formula, symmetry, system, lab value, method, remark, result
CoIn2Te4, #121, -, -, HSE06, -, calculated least direct gap 1.73 eV; calculated band gap with spin-orbit coupling 1.42 eV
Nd3NiGaS7, P63, -, -, HSE06, 4f levels left out, calculated least direct gap 3.01 eV
NaAsS2, #14, on the r2SCAN structure, band gap = 2.23 eV, r²SCANh, -, calculated least direct gap 2.04 eV
Rb2CaCl4, #139, -, -, HSE06, -, calculated least direct gap 6.40 eV
BaYCuFeO5, #99, -, -, HSE06, -, calculated least direct gap 3.32 eV
rock-salt SnTe, Fm-3m, -, band gap = 0.18 eV, HSE06, -, calculated least direct gap 0.17 eV; calculated band gap with spin-orbit coupling 0.07 eV; calculated least direct gap with spin-orbit coupling 0.07 eV
NaRhSi2O6, #15, -, -, HSE06, -, calculated least direct gap 3.80 eV; calculated band gap with spin-orbit coupling 3.78 eV
C15H17N3, #2, -, -, r²SCAN+rVV10, -, calculated least direct gap 2.70 eV
Tl2PuO2F4, C2/m, -, -, r²SCAN+U, -, calculated least direct gap 2.20 eV; calculated band gap with spin-orbit coupling 2.04 eV
Cs4Au2BiSb, Amm2, -, -, HSE06, -, calculated least direct gap 1.74 eV; calculated band gap with spin-orbit coupling 1.56 eV; calculated least direct gap with spin-orbit coupling 1.69 eV
Cs3Sm2AcTe6, #12, -, -, HSE06, 4f levels left out, calculated least direct gap 2.56 eV; calculated band gap with spin-orbit coupling 1.81 eV; calculated least direct gap with spin-orbit coupling 2.42 eV
K2CuAuCl6, #139, -, -, HSE06, -, calculated least direct gap 0.61 eV; calculated band gap with spin-orbit coupling 0.56 eV; calculated least direct gap with spin-orbit coupling 0.66 eV